Calculated properties

r2SCAN predicts that V8Pd (I4/mmm) (P = 1.5 GPa) (remark: without LO-TO splitting) has a highest phonon wavenumber at q = 0 (without LO–TO splitting) of 335 cm⁻¹. PET-OMAD-S (machine-learned potential) predicts that LuMoN3 (Cmcm) (remark: without LO-TO splitting) has a highest phonon wavenumber at q = 0 (without LO–TO splitting) of 883 cm⁻¹. r2SCAN predicts that ErCuW2O8 (P-1) (remark: without LO-TO splitting) has a highest phonon wavenumber at q = 0 (without LO–TO splitting) of 915 cm⁻¹. r2SCAN+rVV10 gives demicheleite-(Br) (bismuth sulfobromide) (Pnma) (remark: without LO-TO splitting) a highest phonon wavenumber at q = 0 (without LO–TO splitting) of 297 cm⁻¹. In the lab, it shows a highest zone-centre phonon of 286.7 cm⁻¹ (Raman spectroscopy).